First-principles data

rubidium hexafluoronickelate(IV) (space group Fm-3m) by GGA-PBEsol (remark: without LO-TO splitting) → top optical phonon 635 cm-1
LiSbPoO6 (space group P312) by r²SCAN (remark: without LO-TO splitting) → top optical phonon 634 cm-1
osmium(IV) oxide (space group P42/mnm), biaxially strained by +3% in the (001) plane, cell otherwise fixed by GGA-PBEsol (remark: without LO-TO splitting) → top optical phonon 631 cm-1; vs experiment: unstrained OsO2 (P42/mnm): highest zone-centre phonon = 725 cm⁻¹ (single crystal, 295 K, Raman)
Ta2AgAl5 (space group P4/mmm) by PET-OMAD-S (machine-learned potential) (remark: without LO-TO splitting) → top optical phonon 320 cm-1
ScInN2 (space group R-3m) by PET-OMat-S (machine-learned potential) (remark: without LO-TO splitting) → top optical phonon 545 cm-1
RhIrAgCu (space group P3m1) by PET-MAD-S 1.6 (machine-learned potential) (remark: without LO-TO splitting) → top optical phonon 235 cm-1
NbZn2 (space group Fd-3m) by PET-MAD-S 1.6 (machine-learned potential) (remark: without LO-TO splitting) → top optical phonon 321 cm-1
B2PSb (space group R3m), +3% equibiaxial strain in (0001) by GGA-PBEsol (remark: without LO-TO splitting) → top optical phonon 743 cm-1
InAuPdSn (space group P3m1) by SevenNet-0 (machine-learned potential) (remark: without LO-TO splitting) → top optical phonon 148 cm-1
VTaNb2C4 (space group I-4m2) by GGA-PBEsol (remark: without LO-TO splitting) → top optical phonon 684 cm-1
rock-salt LaP (space group Fm-3m), at 2 GPa by MACE-MPA-0 (machine-learned potential) (remark: without LO-TO splitting) → top optical phonon 173 cm-1
α-zirconium (space group P63/mmc), under an applied pressure of 4.5 GPa by EAM (force field) (remark: without LO-TO splitting) → top optical phonon 186 cm-1
HfTi2C3 (space group P-3m1) by SevenNet-0 (machine-learned potential) (remark: without LO-TO splitting) → top optical phonon 638 cm-1
rocksalt hafnium(III) nitride, under an applied pressure of 3 GPa by PET-OMAD-S (machine-learned potential) (remark: without LO-TO splitting) → top optical phonon 523 cm-1
CsCl-type YZn by GGA-PBEsol (remark: without LO-TO splitting) → top optical phonon 148 cm-1
zincblende aluminium arsenide (space group F-43m), ε_[110] = -1.2%, uniaxial by GGA-PBEsol (remark: without LO-TO splitting) → top optical phonon 358 cm-1; vs experiment: unstrained AlAs (zinc blende, F-43m): highest zone-centre phonon = 363 cm⁻¹ (Raman)
Y2Si2O(P2O7)3 (space group R-3c) by r²SCAN (remark: without LO-TO splitting) → top optical phonon 1309 cm-1
2H-CuScO2 (space group P63/mmc) by PET-OMAD-S (machine-learned potential) (remark: without LO-TO splitting) → top optical phonon 738 cm-1
indium monobromide (space group Cmcm) by r²SCAN (remark: without LO-TO splitting) → top optical phonon 96 cm-1
BaCaLu2F10 (space group I4/mmm) by r²SCAN (remark: without LO-TO splitting) → top optical phonon 502 cm-1
Al2BP3 (space group I-4m2), ε_[100] = -0.5%, uniaxial by GGA-PBEsol (remark: without LO-TO splitting) → top optical phonon 642 cm-1
Ta2CuAl5 (space group P4/mmm) by GGA-PBEsol (remark: without LO-TO splitting) → top optical phonon 355 cm-1
hafnium zirconate (space group I-4m2) by r²SCAN (remark: without LO-TO splitting) → top optical phonon 637 cm-1
ScHO (space group R-3m) by r²SCAN (remark: without LO-TO splitting) → top optical phonon 1233 cm-1